First-principles data

CaF2-type cobalt disilicide / DFT-LDA / lattice constant a: 5.274 Å [measured: a = 5.364 Å (cubic)]
monoclinic PdSn2Cl6 in P21/c / r²SCAN+rVV10 / EFG Vzz (Sn): -8.88 ×10²¹ V/m² / Sn-site field-gradient asymmetry parameter: 0.15
hexagonal ScAlCO in P63mc / DFT (r2SCAN) / single-axis rms displacement u_rms (Sc, 0 K): 0.040 Å / single-axis rms displacement u_rms (Al, 0 K): 0.043 Å / single-axis rms displacement u_rms (C, 0 K): 0.051 Å / single-axis rms displacement u_rms (O, 0 K): 0.052 Å
zircon-type terbium vanadate / B3LYP / G_iso: 52.5 GPa / E (polycrystalline average): 139 GPa / ν_iso: 0.324 / C11: 238 GPa / C12: 42.2 GPa / C13: 84.3 GPa [measured: C11 240 GPa, C12 55 GPa]
SrSnO3 (010) (Pnma)/KZnF3 (100) (Pm-3m) heterostructure / r²SCAN+rVV10 with HSE06 band edges / valence band step from KZnF3 to SrSnO3: 1.70 eV / conduction band step from KZnF3 to SrSnO3: -1.11 eV
rhombohedral BaB2PbO6 in R-3 / SCAN / calculated minimum direct band gap: 2.921 eV
tetragonal Ti5FeIr4 in P4/mmm / DFT (r2SCAN) / perceptual lightness L*: 79 / CIE 1976 a* coordinate: -1 / CIE b*: 2 / CIELAB chroma C*: 2
P2Se3 in P21/c / r²SCAN+rVV10 / energy above the convex hull: 0.0 meV per atom / cohesive energy per atom: 3.11 eV per atom / crystallographic density Dx: 3.93 g/cm3
CsSb2F7 in C2/c / DFT (r2SCAN) / εs: 8
monoclinic MnV11N6 in Cm, double counting: following, bands: pbesol, kelvin: 600 / PBEsol+DMFT at 600 K / proportion of states on the magnetic ions at the poorer edge of the DMFT band gap, defined as 0 if the gap is absent or set by a broad band: 0.00 %
Ca2Ag3Ga2 in C2/m / DFT (r2SCAN) / 44 component of the elastic stiffness tensor in Voigt notation: 39.6 GPa / 55 component of the elastic stiffness tensor in Voigt notation: 19.2 GPa / 66 component of the elastic stiffness tensor in Voigt notation: 28.8 GPa / 15 component of the elastic stiffness tensor in Voigt notation: -3.7 GPa / 25 component of the elastic stiffness tensor in Voigt notation: -2.8 GPa / 35 component of the elastic stiffness tensor in Voigt notation: 11.2 GPa
hexagonal Ca3RhGa3Ge2 in P-62m / DFT (r2SCAN) / ΔEf: -0.7 eV per atom
rhombohedral Al(NO3)2F in R-3 / r²SCAN+rVV10 / crystallographic density Dx: 2.43 g/cm3 / signed distance to the hull of all other phases (positive above): 43 meV per atom / cohesive energy per atom: 4.32 eV per atom
Na3Th2PaTe6 in C2/m / r²SCAN+rVV10 / Te 5s PDOS per atom integrated over occupied states: 1.7 / mean energy of the filled tellurium 5s states measured from the Fermi level: -11.72 eV / Te 5p PDOS per atom integrated over occupied states: 4.6 / mean energy of the filled tellurium 5p states measured from the Fermi level: -3.37 eV
B2Al3P2As3 in R3m / PET-MAD-S 1.6 (machine-learned potential) / lowest q = 0 optical phonon frequency ν_opt (minus sign if imaginary): 63.09 cm^-1 / lattice thermal conductivity (κxx + κyy + κzz)/3 at 300 K: 30.98 W m-1 K-1 / κL (⊥ c, 300 K): 36.59 W m-1 K-1 / isotopically pure lattice thermal conductivity κ_pure at 300 K, averaged over x, y and z: 31.15 W m-1 K-1
cubic TaMn4Rh in F-43m / DFT (r2SCAN) / Mn–Mn nearest-neighbor distance: 2.42 Å / dNN(Mn–Rh): 2.86 Å / dNN(Ta–Mn): 2.87 Å